First-principles data

[r²SCAN+rVV10, quasi-harmonic to first order] monoclinic bismuth(III) oxide: r²SCAN orientation-averaged coefficient of linear thermal expansion at 300 K = 9.5 ×10⁻⁶ K⁻¹, mean linear CTE (300–1000 K, r2SCAN) = 9.8 ×10⁻⁶ K⁻¹, average Grüneisen parameter at 300 K (r2SCAN) = 0.81, (∂P/∂T)_V at 300 K (r2SCAN) = 1.77 MPa/K [experiment: linear thermal expansion coefficient 11 10⁻⁶/K (powder, 295 to 1003 K, high-temperature X-ray diffraction)]
[r²SCAN, quasi-harmonic to first order] olivine-type beryllium aluminate: r²SCAN orientation-averaged coefficient of linear thermal expansion at 300 K = 5.7 ×10⁻⁶ K⁻¹, mean linear CTE (300–1000 K, r2SCAN) = 8.0 ×10⁻⁶ K⁻¹, average Grüneisen parameter at 300 K (r2SCAN) = 1.29, (∂P/∂T)_V at 300 K (r2SCAN) = 3.90 MPa/K [experiment: linear thermal expansion coefficient 6.3 10⁻⁶/K (alexandrite), Grüneisen parameter 1.272 (olivine, 298 K, ultrasonic pulse)]
[r²SCAN, quasi-harmonic to first order] tetragonal LaRu₂P₂ (I4/mmm, no. 139): r²SCAN orientation-averaged coefficient of linear thermal expansion at 300 K = 8.2 ×10⁻⁶ K⁻¹, mean linear CTE (300–1000 K, r2SCAN) = 8.8 ×10⁻⁶ K⁻¹, average Grüneisen parameter at 300 K (r2SCAN) = 1.303, (∂P/∂T)_V at 300 K (r2SCAN) = 2.75 MPa/K